Strontium
Electron affinity: 0.052 eV

Tin
Electron affinity: 1.11 eV

Thallium
Electron affinity: 0.32 eV

Nitrogen
Electron affinity: no stable anion